Reported measurements

[measured] C10H12Cl2CuN4O2 (P-1, 31 atoms per cell, 123 K, diffraction): volume of the unit cell = 322.4 Å³, or 10.40 Å³ per atom
[measured] TiS2 (P-3m1, Z = 1, diffraction): volume of the unit cell = 56.87 Å³, or 18.96 Å³ per atom
[measured] CdTe (cubic, F-43m, Z = 4): volume of the unit cell = 271.7 Å³, or 33.97 Å³ per atom
[measured] VFe2Ge (MnCu2Al type, Fm-3m, 16 atoms per cell): volume of the unit cell = 192.5 Å³, or 12.03 Å³ per atom